Simulation summary

trigonal GeNi2O14Tc2Te [P-31c] by r2SCAN+U+rVV10 → cell volume per atom 12.5 A^3/atom
monoclinic Ag2CO3, under 10 GPa by DFT-PBEsol → cell volume per atom 10.8 A^3/atom [lab value: Ag2CO3 (P21/m) at ambient pressure: volume = 12.57 Å³/atom (diffraction)]
monoclinic ordered ZnS0.75Te0.125Se0.125 [Pm] by DFT-PBEsol → cell volume per atom 20.6 A^3/atom
tetragonal CdPtW [P4/nmm] by MACE-MPA-0 (machine-learned potential) → cell volume per atom 17.1 A^3/atom
cubic FeGaIrV [F-43m] by DFT (r2SCAN) → cell volume per atom 13.2 A^3/atom
monoclinic AgPd [C2/m] by DFT (r2SCAN) → cell volume per atom 16.0 A^3/atom
trigonal ordered Sr0.5Ca0.5CuSb [P-3m1] by DFT (r2SCAN) → cell volume per atom 24.7 A^3/atom
tetragonal Ca2P [I4/mmm] by r2SCAN+rVV10 → cell volume per atom 25.4 A^3/atom
TaRhCoPt [Pmmm], -0.5% uniaxial strain along [001] by DFT (r2SCAN) → cell volume per atom 14.1 A^3/atom
tetragonal Ag2F6Ti [P4_2/mnm] by DFT (r2SCAN) → cell volume per atom 15.4 A^3/atom
hexagonal In2Ir [P-62m] by hybrid DFT (HSE06) → cell volume per atom 19.2 A^3/atom
Ni2CoMn3(PO4)6 [P1] by r2SCAN+U → cell volume per atom 11.6 A^3/atom
rhombohedral Ca2NiO6Pd [R-3], R-3-ordered, unlike-pair fraction 100% by PET-MAD-S 1.6 (machine-learned potential) → cell volume per atom 11.9 A^3/atom
orthorhombic As2NiSr [Cmcm] by DFT (r2SCAN) → cell volume per atom 19.9 A^3/atom
orthorhombic O6Pb3Ti [Cmc2_1] by r2SCAN+rVV10 → cell volume per atom 15.2 A^3/atom
AcN [P63mc] by DFT (r2SCAN) → cell volume per atom 24.9 A^3/atom
Cd2SnGe2Te3Se2 [P3m1] by r2SCANh → cell volume per atom 29.3 A^3/atom
trigonal InSb2Sc [P3m1] by r2SCAN+rVV10 → cell volume per atom 30.3 A^3/atom
tetragonal ordered Mg0.75Cd0.125Zn0.125Se [P4/mmm] by DFT-PBEsol → cell volume per atom 20.3 A^3/atom
tetragonal Ga5OsU [P4/mmm], (100) plane strained biaxially by +1% by CHGNet 0.3.0 (machine-learned potential) → cell volume per atom 18.4 A^3/atom
chalcopyrite AlCuTe2 by B3LYP → cell volume per atom 29.0 A^3/atom
hexagonal CdORaTe [P6_3mc] by r2SCAN+rVV10 → cell volume per atom 29.3 A^3/atom
Rb3LiV2Cl9 [C2/m] by r2SCAN+U+rVV10 → cell volume per atom 24.1 A^3/atom
ZrGeO4 [I41/amd] by MACE-MPA-0 (machine-learned potential) → cell volume per atom 12.2 A^3/atom [lab value: ZrGeO4 (I41/a): volume = 10.41 Å³/atom (diffraction)]
CoAl2 [Cmcm] by HSE12s → cell volume per atom 12.5 A^3/atom
cubic ordered CdTe0.875S0.125 [F-43m] by hybrid DFT (HSE06) → cell volume per atom 33.9 A^3/atom
trigonal Ge3SeTe2 [P3m1] by DFT (LDA) → cell volume per atom 23.9 A^3/atom
LiScAgAl [I-4m2] by DFT-PBEsol → cell volume per atom 16.5 A^3/atom
rhombohedral NaS2Zr [R-3m] by DFT-PBEsol → cell volume per atom 19.3 A^3/atom
TaNi9Al2 [P4/mmm] by DFT (r2SCAN) → cell volume per atom 11.3 A^3/atom
cubic spinel O4SiZn2 by DFT (r2SCAN) → cell volume per atom 9.6 A^3/atom [lab value: O4SiZn2 (R-3): volume = 12.46 Å³/atom (diffraction)]
AlBNP [Pmc21], +3% biaxial strain in the (001) plane by DFT-PBEsol → cell volume per atom 12.0 A^3/atom